Simulation summary

takedaite (calcium orthoborate), chlorine-on-oxygen substitution (Cl_O), defect formation energy minimized over growth conditions by r2SCAN with HSE06 band edges → formation energy at the VBM for charge state 0 4.14 eV, formation energy at the VBM for charge state -1 8.28 eV
AuGeTe (P1) by r2SCAN+rVV10 → L* (CIELAB colour) 75, CIE a* 0.00, CIELAB b* 1, CIE 1976 a,b chroma 1
SrLa2Ir9 (R-3m) by r2SCAN → strontium 4d density of states at the Fermi energy per eV per strontium atom 0.27, lanthanum 5d density of states at the Fermi energy per eV per lanthanum atom 0.21, lanthanum 4f density of states at the Fermi energy per eV per lanthanum atom 0.049, iridium 5d density of states at the Fermi energy per eV per iridium atom 0.85
BaZr2CoNiBiSb2 (P3m1) by r2SCAN → mass per unit volume 7.59 g/cm3, energy above the convex hull of competing phases 23 meV atom⁻¹, E_coh per atom 4.58 eV per atom
RaLaBr4 (C2/c) by r2SCAN+rVV10 → average Ra Bader charge 1.61 e, average La Bader charge 1.47 e, average Br Bader charge -0.77 e
Ga2Se2Te (I41md), sodium-on-gallium substitution (Na_Ga), site fraction 1/12 by HSE06 → calculated largest energy gap near the Fermi level 1.501 eV, calculated energy of the lowest unoccupied state relative to the highest occupied state 1.501 eV
BaMgTe2 (R-3m) by PBEsol → bulk modulus B0 40 GPa
Sr3AlO4F (I4/mcm), (100) surface, ending in Sr over 2 O, from the bulk band edges by r2SCAN → surface electron affinity -0.8 eV
MnCoFe2 (P4/mmm), +0.75% strain applied along the [001] axis by MACE-MPA-0 (machine-learned potential) → atomic volume 12 Å³/atom
C2H6AuO2PS2 (P-1) by r2SCAN+rVV10 → atomic volume 13 Å³/atom; vs experiment: volume = 13.46 Å³/atom (193 K, diffraction)
amorphous Hf74Al18La8 oxynitride with 25% N by r2SCAN+rVV10 (remark: a learned potential made the glass; this method failed its lab check; its conductivities tend to be low) → AF thermal conductivity at 600 K 0.914 W m⁻¹ K⁻¹
Mg6Ag5Ga (Cmmm) by r2SCAN → imaginary part of the dielectric constant due to interband transitions at 3 eV 4.1, imaginary part of the dielectric constant due to interband transitions at 5 eV 2.2
R-3m RbLuS2(0001) on R-3c Al2O3(0001) by r2SCAN+rVV10 with HSE06 band edges → hole barrier from RbLuS2 into Al2O3 2.66 eV, electron barrier from Al2O3 into RbLuS2 -2.30 eV
Ge4TeSe3 (Pmn21) by HSE06 + spin-orbit coupling → intrinsic Seebeck coefficient along the a axis at 600 K 288 μV/K, intrinsic Seebeck coefficient along the a axis at 900 K 179 μV/K, Seebeck coefficient along b at zero doping and T = 600 K 447 μV/K, Seebeck coefficient along b at zero doping and T = 900 K 221 μV/K, Seebeck tensor component Scc at 600 K without doping -341 μV/K, Seebeck tensor component Scc at 900 K without doping -221 μV/K
MnGa3 (P42/mnm), (001) surface, terminated by a half-occupied layer of Ga over a half-occupied layer of Ga and MnGa by r2SCAN → workfunction 4.3 eV
MgHfAgZn (F-43m) by BEEF-vdW → elastic stiffness c44 58.20 GPa, unscreened plasma energy averaged over polarisation directions 5.024 eV, (ρλ)_avg over directions 12.59 10⁻¹⁶ Ω m², polycrystalline Poisson's ratio ν (Hill average) 0.311, vL (polycrystal) 4.040 km s⁻¹, transverse acoustic velocity vT in polycrystalline form 2.116 km s⁻¹
2H delafossite copper aluminum oxide, magnesium-on-copper substitution (Mg_Cu) by r2SCAN with HSE06 band edges → trap level Et − Ev (0/1+) 2.58 eV, trap depth Ec − Et (0/1+) 0.91 eV, trap level Et − Ev (1−/0) 3.23 eV, trap depth Ec − Et (1−/0) 0.26 eV
Fe6RhIr (P4/mmm) by r2SCAN → net magnetic moment μ 2.4 μB/atom
CoPd7 (I4/mmm) by r2SCAN → volume scaling exponent of the magnetic moment 0.10, incompressibility K 178 GPa
K6ZnCdH10 (I-42m), biaxial ε∥ = -1%, (001) plane by r2SCAN → atomic volume 18 Å³/atom
Cr2Ru3Rh3Zn4 (Pmmm) by r2SCAN → electronic density of states near the Fermi level (within about 0.4 eV) 0.749 states/eV per atom, degree of spin polarisation around EF 30.47 %, largest on-site spin moment 2.160 μB
Zr4SnSbN2 (P-6m2), tin-119 Mössbauer spectra by r2SCAN → δ(Sn) relative to CaSnO3 or SnO2 2.03 mm/s, Sn quadrupole splitting 2.28 mm/s, electric field gradient (EFG) Vzz at tin nuclei -27.5 ×10²¹ V/m², EFG asymmetry (Sn) 0.00
Ag4Se (I4/m) by r2SCAN → atomic volume 18 Å³/atom
Ho2Pd2In (P4/mbm), (110) surface, terminated by a half-occupied layer of Ho over 2 In by r2SCAN → workfunction 3.9 eV
InVO3 (Pnma) by r2SCAN+U → formation energy per atom -2.2 eV per atom
Cd4HgSe2Te3 (R3m), under 4 GPa by HSE06 → atomic volume 30 Å³/atom
MnAu8In2 (Immm) by r2SCAN → magnitude of e²qQ/h at the In site 118 MHz, max. NQR freq. (In) 19.6 MHz
Mg3AuAl3Si2 (P-62m) by r2SCAN → unscreened Drude plasma energy 3.64 eV, lowest of the three principal unscreened plasma energies 3.49 eV, position of the lowest plasmon resonance 15.73 eV, opaque-surface solar absorptance α_sol 43 %, luminous transmittance of a 10 nm thick film 12 %, bandwidth of hyperbolic dispersion 0.00 eV
Tl2Ba2CaCu2O8 (I4/mmm) by r2SCAN+rVV10 → formation energy per atom -1.8 eV per atom
C3H12NNaO8P2 (P-1), F on O's site, site 2i at 0.36 0.3 0.97 by HSE06 → trap level Et − Ev (1−/1+) 3.40 eV, trap depth Ec − Et (1−/1+) 3.27 eV
CaSnS2F (P4/nmm), at 300 K by r2SCAN+rVV10 (remark: metallic, and in good metals electrons carry most of the heat; the lattice part leaves out scattering by electrons, so may be too high) → phononic part of the thermal conductivity for heat flow along the crystallographic a axis 6.0 W m⁻¹ K⁻¹, lattice thermal conductivity κl in the b direction 6.0 W m⁻¹ K⁻¹, phonon thermal conductivity parallel to c 0.92 W m⁻¹ K⁻¹
Hf2Pd9Ga (P4/mmm) by r2SCAN → G-modulus 81.0 GPa, Young's modulus 212 GPa, Poisson ratio 0.31, mass per unit volume 12.4 g/cm3, incompressibility K 186 GPa, universal anisotropic index 0.35